| Compound | Space group | Case | Functional | Remark | Result | measured |
|---|---|---|---|---|---|---|
| AuSb₈ | P3̄m1 | - | DFT (PBEsol) | - | ρ 7.74 g/cm3; electronic density of states at the Fermi level N(E_F) 0.30 per eV per atom | - |
| NaAuF₄ | I4/mcm | - | r2SCAN meta-GGA | - | E_form -1.92 eV/atom | - |
| SrBr₂O₄ | Fddd | - | r2SCAN meta-GGA | without LO-TO splitting | highest Γ-point phonon frequency 716 cm-1 | - |
| SrUO₄ | R3̄m | - | BEEF-vdW | - | ρ 7.58 g/cm3 | - |
| alpha-Li₂O | - | at 4 gigapascals | DFT (PBEsol) | - | lattice parameter a 4.520 Å; ρ 2.150 g/cm3; average nearest-neighbor distance 1.957 Å; shortest center-to-vertex distance in the Li coordination polyhedron 1.957 Å; largest Li–ligand distance in the first coordination shell 1.957 Å; ΔV/V -4.258 % | Li2O (Fm-3m) at ambient pressure: a = 4.623 Å (diffraction); Li2O (fluorite, Fm-3m) at ambient pressure: density = 2.01 g/cm³ (X-ray) |
| LiMg₂AlS₄ | P3m1 | - | r2SCAN meta-GGA | - | atomic volume 18.8 Å^3/atom | - |
| ScTiV₂B₆ | Amm2 | - | r2SCAN meta-GGA | - | net magnetization 0.00 μB/atom | - |
| V3MnB2 | Amm2 | - | r2SCAN meta-GGA | - | maximum local moment m_max 2.31 Bohr magnetons; net magnetization 0.03 T; modulus of the electron spin polarization P(E_F) 20 % | - |
| orthorhombic SrCuO₂(001) surface | - | 8.0 Å thick film | DFT (PBE) | - | theoretical minimum direct band gap 0.560 eV | bulk SrCuO2 (Cmcm): band gap = 1.42 eV (single crystal, 300 K, polarized absorption) |
| Ac₄BiO₄Br | C2/m | - | r²SCANh | - | E_form -3.15 eV/atom | - |
| SnSi₄C₅ | R3m | at 6 gigapascals | DFT (PBE) | - | lowest zone-centre optic mode frequency (negative when imaginary) 98.74 cm-1 | - |
| C40 TaSi2 | P6222 | - | r²SCAN+rVV10 | - | net magnetization 0.00 μB/atom | - |
| TlNiCl₃ | Pm3̄m | - | r²SCAN+U+rVV10 | - | maximum local moment m_max 1.63 Bohr magnetons; net magnetization 0.00 T; E(lowest non-FM order) − E(FM) -145 meV per magnetic atom | - |
| In₂AlP₂As | I4̄m2 | - | mBJ | - | theoretical minimum direct band gap 1.775 eV | - |
| Y₂SnICl | P2/m | - | HSE06 hybrid DFT | - | theoretical minimum direct band gap 0.22 eV | - |
| 2H-LaBr₂ | P6₃/mmc | nanosheet, 4 layers thick | DFT-LDA | - | cleaving energy 0.15 J m⁻² | - |
| Li₃Sr₂Cl₇ | C2/m | - | DFT (PBEsol) | - | clamped-ion dielectric permittivity ε(∞) 3.17; lowest zone-center optical phonon frequency 48 cm-1; highest phonon frequency at Γ with the non-analytical term correction 417 cm-1; mean wavenumber of the polar vibrational modes 73 cm-1 | - |
| BaLaMnO₄ | P4/nmm | - | r²SCAN+U+rVV10 | - | maximum local moment m_max 3.49 Bohr magnetons; net magnetization 0.46 T; modulus of the electron spin polarization P(E_F) 100 %; E(lowest non-FM order) − E(FM) 5 meV per magnetic atom | - |
| LiLuIrSb | F-43m | - | DFT (PBE) | - | theoretical E_gap 0.00 eV | - |
| BiCuW₂O₈ | P1̄ | - | r2SCAN meta-GGA | - | ρ 7.98 g/cm3; energy relative to competing phases 27 meV/atom; cohesive energy E_c 5.62 eV/atom | - |
| rock-salt NaCl | Fm-3m | +1.5% biaxial strain in the (001) plane | DFT-LDA | - | lowest zone-centre optic mode frequency (negative when imaginary) 173.0 cm-1 | - |
| O1-CoO₂ | P3̄m1 | nanosheet, 3 layers thick | PBE+D3(BJ) | - | cleaving energy 0.35 J m⁻² | - |
| ε-Cu₃Sb | - | - | r2SCAN meta-GGA | - | ρ 8.90 g/cm3; energy relative to competing phases 101 meV/atom; cohesive energy E_c 3.46 eV/atom; electronic density of states at the Fermi level N(E_F) 0.25 per eV per atom | - |
| LuHf₂Ru₃Si₃ | Ima2 | - | r²SCAN+rVV10 | - | atomic volume 15.7 Å^3/atom | - |